{"compound": "CoAlO3", "space_group": "R3c", "system": "no spin", "method": "r2SCAN+U", "calculated E_g (direct) [eV]": 2.53}
{"compound": "orthorhombic Mg3Cs4H10", "space_group": "Cmce", "method": "HSE06 hybrid DFT", "calculated E_g (direct) [eV]": 4.41, "bandgap calculated with spin–orbit coupling (SOC) [eV]": 4.27}
{"compound": "tetragonal BST 50/50", "space_group": "I4mm", "method": "HSE06 hybrid DFT", "calculated E_g (direct) [eV]": 3.34, "bandgap calculated with spin–orbit coupling (SOC) [eV]": 3.34, "expt.": "BaSrTi2O6 (alloy, Pm-3m): smallest direct gap 3.96 eV (film, optical transmittance), band gap 3.46 eV (film, optical absorption edge)"}
{"compound": "triclinic Mo10MgAg6O33", "space_group": "P1", "method": "HSE06 hybrid DFT", "calculated E_g (direct) [eV]": 1.51}
{"compound": "monoclinic Mg5Ca3F16", "space_group": "P2/c", "method": "HSE06 hybrid DFT", "calculated E_g (direct) [eV]": 8.90}
{"compound": "orthorhombic Pu2LaN4", "space_group": "Cmc2_1", "method": "HSE06 hybrid DFT", "calculated E_g (direct) [eV]": 1.08}
{"compound": "Pb2MgIrO6", "space_group": "C2/m", "method": "HSE06 hybrid DFT", "calculated E_g (direct) [eV]": 1.28, "D_calc [g cm⁻³]": 9.69, "E_compound − E_competing phases [meV atom⁻¹]": 76}
{"compound": "rhombohedral TaAg2SbO6", "space_group": "R-3", "method": "HSE06 hybrid DFT", "calculated E_g (direct) [eV]": 3.75}
{"compound": "tetragonal Li3NaSiO4", "space_group": "I4_1/a", "method": "r2SCAN meta-GGA", "calculated E_g (direct) [eV]": 5.47}
{"compound": "orthorhombic thallium tetrathiophosphate", "space_group": "Pnma", "method": "HSE06 hybrid DFT", "calculated E_g (direct) [eV]": 2.63, "bandgap calculated with spin–orbit coupling (SOC) [eV]": 2.42, "calculated SOC-corrected minimum direct gap [eV]": 2.45, "expt.": "band gap 2.0 eV (from S K emission and absorption edges, error 0.2 eV, X-ray emission and absorption), band gap 2.2 eV (from P K emission and absorption edges, error 0.3 eV, X-ray emission and absorption)"}
{"compound": "trigonal V2DyK3O8", "space_group": "P-3m1", "method": "HSE06 hybrid DFT", "remark": "4f levels left out", "calculated E_g (direct) [eV]": 5.10}
{"compound": "orthorhombic PdKRbCl4", "space_group": "Pmmm", "method": "HSE06 hybrid DFT", "calculated E_g (direct) [eV]": 3.16, "bandgap calculated with spin–orbit coupling (SOC) [eV]": 3.11}
{"compound": "triclinic C15H12N2O6", "space_group": "P-1", "method": "r2SCAN+rVV10", "calculated E_g (direct) [eV]": 2.92}
{"compound": "CsP7", "space_group": "Pbcm", "method": "HSE06 hybrid DFT", "calculated E_g (direct) [eV]": 1.90, "bandgap calculated with spin–orbit coupling (SOC) [eV]": 1.90}
{"compound": "monoclinic BaSb2S4", "space_group": "P2_1/c", "method": "r2SCAN+rVV10", "calculated E_g (direct) [eV]": 1.89, "bandgap calculated with spin–orbit coupling (SOC) [eV]": 1.70}
{"compound": "ZnInGaTe2Se2", "space_group": "P1", "method": "HSE06 hybrid DFT", "calculated E_g (direct) [eV]": 1.93, "bandgap calculated with spin–orbit coupling (SOC) [eV]": 1.75, "calculated SOC-corrected minimum direct gap [eV]": 1.75}
{"compound": "monoclinic potassium hexabromotellurate(IV)", "method": "HSE06 hybrid DFT", "calculated E_g (direct) [eV]": 3.02}
{"compound": "Na3Sr2YbSb2As", "space_group": "Amm2", "method": "HSE06 hybrid DFT", "calculated E_g (direct) [eV]": 1.55, "bandgap calculated with spin–orbit coupling (SOC) [eV]": 1.26, "calculated SOC-corrected minimum direct gap [eV]": 1.26}
{"compound": "tetragonal TiURa2O6", "space_group": "I4/mmm", "method": "r2SCAN+U", "calculated E_g (direct) [eV]": 1.38, "bandgap calculated with spin–orbit coupling (SOC) [eV]": 1.25}
{"compound": "triclinic C11H8IN3O2", "space_group": "P-1", "method": "r2SCAN+rVV10", "calculated E_g (direct) [eV]": 2.72, "bandgap calculated with spin–orbit coupling (SOC) [eV]": 2.65}
{"compound": "Cs3K3HgF8", "space_group": "R-3m", "method": "HSE06 hybrid DFT", "calculated E_g (direct) [eV]": 5.22, "bandgap calculated with spin–orbit coupling (SOC) [eV]": 5.06, "calculated SOC-corrected minimum direct gap [eV]": 5.11}
{"compound": "c-hafnium(IV) oxide", "method": "HSE06 hybrid DFT", "calculated E_g (direct) [eV]": 5.41, "bandgap calculated with spin–orbit coupling (SOC) [eV]": 5.42, "expt.": "HfO2 (amorphous): band gap 5.7 eV (electron energy loss spectroscopy); HfO2 (phase not stated): smallest direct gap 5.9 eV"}
{"compound": "orthorhombic Bi3RbS5", "space_group": "Pnma", "method": "HSE06 hybrid DFT", "calculated E_g (direct) [eV]": 2.04, "bandgap calculated with spin–orbit coupling (SOC) [eV]": 1.59, "calculated SOC-corrected minimum direct gap [eV]": 1.67}
{"compound": "monoclinic PuZnPb2O8", "space_group": "C2/m", "method": "HSE06 hybrid DFT", "calculated E_g (direct) [eV]": 2.45}